DFT results

compound  space group  system  functional  remark  result
BiFeO3  No. 167  -  r2SCAN+U  -  electron band mass 0.68 m0
Ta3Mn3Ir3Al2Tl  Imm2  -1.5% biaxial strain in the (001) plane  PET-OMat-S (machine-learned potential)  -  lowest optical-branch frequency at the BZ center (negative for an imaginary mode) 95.27 cm^-1
Mg2Sn3O8  No. 212  ion: Mn2+  a hybrid's calculation of manganese's light (HSE06 ΔSCF on r2SCAN+U's structure, scaled to measurement)  -  E_em(Mn²⁺) 2.4 eV
GdAg2In  Fm-3m  (111) surface, ending in half a plane of In over Ag  r2SCAN meta-GGA  -  surface energy per unit area 1.2 J m⁻²
Pm-3m ScPt3(100) on I4/mmm La2O2Te(102)  -  -  r2SCAN+rVV10  this method failed a lab check: work of separation  interfacial work of separation 1.43 J m⁻²
Rb2VF4  No. 139  -  PBEsol+SOC  -  highest spin magnetic moment among all atomic sites 2.625 Bohr magnetons; highest atom-resolved orbital moment m_L in absolute value 0.041 Bohr magnetons
Pd4Ag5  No. 139  -  r2SCAN+SOC  doubtful  density of states within about 0.4 eV of the Fermi energy 0.503 states/eV per atom
cubic RuAl(100) with a cubic ZnGa2O4(100) overlayer  -  -  r2SCAN+rVV10  this method missed its lab check  film ε_∞,zz (z along the surface normal) 3.88
CuF3  No. 204  neutral native copper interstitial (Cu_i), 32-atom cell  r2SCAN meta-GGA  -  largest atomic shift in the host crystal 0.283 Å
NaBa3Nd3Si6O20  No. 40  -  r2SCAN meta-GGA  -  Si–O nearest-neighbor distance 1.59 Å; Nd–O nearest-neighbor distance 2.33 Å; Na–O nearest-neighbor distance 2.39 Å; Ba–O nearest-neighbor distance 2.62 Å
InGaAl6N8  No. 156  -  DFT (PBEsol)  -  aggregate shear-wave velocity V_S 4.893 km/s; θ_D from elastic constants 725.5 K
SrZn2Al5  No. 71  -  r2SCAN meta-GGA  -  magnitude of e²qQ/h at the Zn site 3.93 MHz; Zn NQR frequency ν_NQR (highest line) 1.11 MHz
TiTeHI  No. 160  -  RPA@r2SCAN  -  formation energy per atom -0.7 eV/atom
Be2Si2As3P  No. 6  -  SevenNet-0 (machine-learned potential)  -  Voigt–Reuss–Hill shear modulus 21.87 GPa; Hill Young's modulus E_H 59.14 GPa; highest phonon frequency at q = 0 for the cell used in the calculation 492.0 cm^-1; mixing enthalpy with respect to Pmn21 BeSiP2 and Pmn21 BeSiAs2 0.505 meV/atom; Poisson's ratio from the Hill-averaged bulk and shear moduli 0.352; speed of sound (longitudinal, polycrystalline) 5.101 km/s
Fe4OF6  No. 137  -  r2SCAN+U  -  1D u_rms(Fe) at 0 K 0.044 Å; 1D u_rms(O) at 0 K 0.055 Å; 1D u_rms(F) at 0 K 0.064 Å
Ge9C  No. 160  (11-20) facet, 5.8 Å film  DFT (PBEsol)  -  density of states within about 0.2 eV of the Fermi energy 0.257 states/eV per atom